compound, symmetry, case, method, remark, result, observed
silicon carbide (SiC), #166, -, r2SCAN+rVV10, -, volume per atom 18.1 Å³/atom, "SiC (24-layer polytype, R3m): volume 10.37 Å³/atom (diffraction)"
cubic Laves phase Ru₂Th, -, -, LDA, -, volume per atom 17.7 Å³/atom, volume 18.67 Å³/atom (diffraction)
TaTe₃, #193, -, r2SCAN+rVV10, -, calculated bandgap 0.00 eV, -
GaBaGeH, #156, -, PET-OMAD-S (machine-learned potential), without LO-TO splitting, maximum zone-center phonon frequency (no LO-TO splitting) 1136 cm⁻¹, -
(0001)-oriented CdI2-type platinum(IV) oxide surface, -, -, rev-vdW-DF2, -, surface ionization potential 7.15 eV, -
NbMo₃N₄, #123, -, r²SCAN, -, D(E) averaged from about 0.2 eV below to about 0.2 eV above E_F 0.681 states/eV per atom, -
ordered Sc₀.₅Al₀.₅N, #160, +1% [11̄00] uniaxial strain, SevenNet-0+D3(BJ) (machine-learned potential), -, volume per atom 12.3 Å³/atom, -
cadmium selenide (CdSe), -, "(101̄0) surface slab, roughly 11 angstroms thick", WC, -, CBM depth below vacuum 4.50 eV, -
MnTaB, #189, "double counting: fixed, kelvin: 600", PBEsol+DMFT at 600 K with a fixed double counting, -, "proportion of states on the magnetic ions at the poorer edge of the DMFT band gap, defined as 0 if the gap is absent or set by a broad band 0.0 %; DMFT lasting moment m averaged over the Mn sites 0.2 μB", -
ordered In₀.₂₅Al₀.₇₅Sb₀.₅As₀.₅, #115, -, PBE0, -, calculated bandgap 2.26 eV, -
potassium triborate (KB₃O₅), #14, -, r2SCAN+rVV10, -, formation energy with respect to competing phases 26 meV per atom, -
Ga₃B₃N₅As, #8, -, HSE06@PBE, -, calculated minimum vertical band gap 1.524 eV, -
dihafnium sulfide (Hf₂S), #194, -, HSE06+D3, -, formation enthalpy -1.14 eV/atom, -
ScBi₂O₄Br, #123, -, r²SCAN, -, pressure dependence of the mean index of refraction d⟨n⟩/dP 9.14 10⁻³ per GPa; maximum stress-optic coefficient 15.1 per TPa; maximum acousto-optical figure of merit n⁶p²/(ρv³) for longitudinal sound waves 14.7 10⁻¹⁵ s³/kg; highest value of the Brillouin figure n⁷p²/(ρv) 426.2 10⁻⁹ m² s/kg, -
PbCaBa₂F₈, #139, -, r²SCAN, -, total magnetic moment per atom 0.00 μB per atom, -
AlMn₃C, #221, -, GGA-PBE, -, calculated bandgap 0.00 eV, -
In₂LiPS₂, #119, -, r2SCAN+rVV10, -, ρ_calc 3.92 g/cm^3; formation energy with respect to competing phases 13 meV per atom; cohesion energy 3.62 eV/atom, -
HfGeTe₂Se, #11, -, r2SCAN+rVV10, -, ρ_calc 6.61 g/cm^3; formation energy with respect to competing phases 32 meV per atom; cohesion energy 4.44 eV/atom, -
TiWN, P3m1, -, LDA, -, formation enthalpy -1.07 eV/atom, -
Rb2CuMnBr6, Pbam, -, r2SCAN+rVV10, -, ρ_calc 4.51 g/cm^3; cohesion energy 3.12 eV/atom; DOS at the Fermi level 0.097 per eV per atom, -
titanium orthosilicate (TiSiO₄), #216, -, GGA-PBEsol, without LO-TO splitting, maximum zone-center phonon frequency (no LO-TO splitting) 1071 cm⁻¹, -
Li2TcCl6, Cmmm, -, r2SCAN+rVV10, -, total magnetic moment per atom 0.33 μB per atom, -
Mg₀.₅Zn₀.₅SiO₃ orthopyroxene, -, -, r²SCAN, -, volume per atom 10.8 Å³/atom, -
CdI2, -, "sheet, two layers, turned 180°, I over a deeper I", MACE-MPA-0+D3(BJ) (machine-learned potential), -, binding energy per unit area between the two layers 0.205 J/m2, -
FeLi₂F₆, #136, -, r2SCAN+U, -, volume per atom 10.4 Å³/atom, -
PdFeLiF₆, #146, -, r2SCAN+U, -, site magnetic moment (max.) 4.03 μB; magnetization 0.31 T; energy advantage of parallel spin alignment over the best alternative arrangement 39 meV per magnetic atom, -
ordered GeS₀.₅Te₀.₂₅Se₀.₂₅, #6, "neutral point defect Va(Ge) (next to 1 S and 2 Se), 32-atom supercell", rVV10, -, calculated widest DOS gap near the Fermi level E_F 0.311 eV; calculated energy gap between occupied and unoccupied states 0.000 eV, -
LiLa(SO4)2, P-3m1, -, HSE06, -, calculated lowest direct bandgap 6.89 eV, -
CdCl2-type cobalt dichloride, -, "two-dimensional (2D) nanosheet, 2 layers thick", r2SCAN+rVV10, -, energy of cleavage 0.23 J/m2, -
PbPoS₃, #62, -, HSE06, -, calculated bandgap 1.24 eV, -
ordered InSb₀.₂₅P₀.₇₅, #215, -, PET-OMAD-S (machine-learned potential), -, "Voigt–Reuss–Hill shear modulus 27.63 GPa; VRH-averaged elastic modulus E 71.31 GPa; highest Gamma-point phonon wavenumber of the calculated cell 296.6 cm⁻¹; energy of mixing ΔE_mix (reference states: InP and InSb, both in space group F4̄3m) 36.98 meV per atom; ν (Hill average) 0.290; empirical-model Hv 4.173 GPa", -
indium oxychloride (InOCl), #59, -, HSE06, -, calculated bandgap 3.81 eV, -